DFT results

formula  symmetry  theory  remark  result  expt.
a-Al0.7Zr0.24Si0.06O0.66N0.66  -  r²SCAN+rVV10  a learned potential made the glass  S_vib at T = 300 K 1.68 k_B per atom; zero point energy EZP 87.4 meV atom⁻¹  -
B13C2  R-3m  r²SCAN  -  V(300 K) 7.51 Å³/atom; mass density at 300 K 2.43 g/cm³; B_static 229 GPa; modulus of hydrostatic compression at a temperature of 0 K 222 GPa; modulus of hydrostatic compression at a temperature of 300 K 221 GPa; heat capacity at constant pressure (T = 300 K) 177 J/(mol K)  bulk modulus 239 GPa (trigonal boron carbide, ordered, single crystal, 293 K, single-crystal XRD in diamond anvil cell); B6.5C (alloy, R-3m): density 2.44 g/cm³ (X-ray)